DFT results

hybrid DFT (HSE06) run on Ge3SeS2 (space group P21/m) finished: electronic permittivity = 12.0, refractive index = 3.46, birefringence = 0.435, reflectance below the gap = 0.304, electronic polarisability = 24.4 Å³ per formula unit
hybrid DFT (HSE06) run on AgAsSe2 (space group R-3m) finished: electronic permittivity = 24.4, refractive index = 4.94, birefringence = 1.265, reflectance below the gap = 0.440, electronic polarisability = 18.2 Å³ per formula unit
hybrid DFT (HSE06) run on Ga2V4O9 (space group C2/c) finished: electronic permittivity = 4.95, refractive index = 2.23, birefringence = 0.097, reflectance below the gap = 0.144, electronic polarisability = 20.4 Å³ per formula unit
DFT (r2SCAN) run on TiGe2O6 (space group C2/c) finished: electronic permittivity = 3.71, ionic permittivity = 6.92, refractive index = 1.93, birefringence = 0.096, reflectance below the gap = 0.100, electronic polarisability = 13.1 Å³ per formula unit
hybrid DFT (HSE06) run on Na2Sn(OH)6 (sodium stannate trihydrate) (space group R-3) finished: electronic permittivity = 2.46, refractive index = 1.57, birefringence = 0.002, reflectance below the gap = 0.049, electronic polarisability = 10.9 Å³ per formula unit [measured: refractive index = 1.568 (at 589 nm, middle principal value)]
hybrid DFT (HSE06) run on α-germanium nitride finished: electronic permittivity = 4.55, refractive index = 2.13, birefringence = 0.010, reflectance below the gap = 0.131, electronic polarisability = 11.2 Å³ per formula unit [measured: Ge3N4 (Fd-3m): refractive index = 2.4 (Brillouin scattering combined with laser ultrasonics)]
hybrid DFT (HSE06) run on Ga(SO4)F (space group C2/c) finished: electronic permittivity = 2.59, refractive index = 1.61, birefringence = 0.050, reflectance below the gap = 0.054, electronic polarisability = 6.48 Å³ per formula unit
hybrid DFT (HSE06) run on C12H18BaN8O10 (space group C2) finished: electronic permittivity = 2.57, refractive index = 1.60, birefringence = 0.120, reflectance below the gap = 0.054, electronic polarisability = 37.3 Å³ per formula unit
hybrid DFT (HSE06) run on CaCu(SeO3)2 (calcium copper selenite) (space group C2/c) finished: electronic permittivity = 3.36, refractive index = 1.83, birefringence = 0.226, reflectance below the gap = 0.086, electronic polarisability = 14.9 Å³ per formula unit
hybrid DFT (HSE06) run on beta-hafnium molybdate finished: electronic permittivity = 4.19, refractive index = 2.05, birefringence = 0.053, reflectance below the gap = 0.118, electronic polarisability = 17.5 Å³ per formula unit
r2SCAN+U and HSE06 run on NiAs2O6 (space group P-31m) finished: electronic permittivity = 3.84, ionic permittivity = 5.89, refractive index = 1.96, birefringence = 0.141, reflectance below the gap = 0.105, electronic polarisability = 10.2 Å³ per formula unit
r2SCAN and r2SCAN+rVV10 run on MgCd2Te3 (space group Cc) finished: electronic permittivity = 6.44, ionic permittivity = 2.73, refractive index = 2.54, birefringence = 0.006, reflectance below the gap = 0.189, electronic polarisability = 31.6 Å³ per formula unit